- SiC (β (fcc), F-43m, 8 atoms per cell): cell volume V (experimental) 82.82 Å³
- LiSn4Ir (I4/mcm, 24 atoms per cell, diffraction): cell volume V (experimental) 488.4 Å³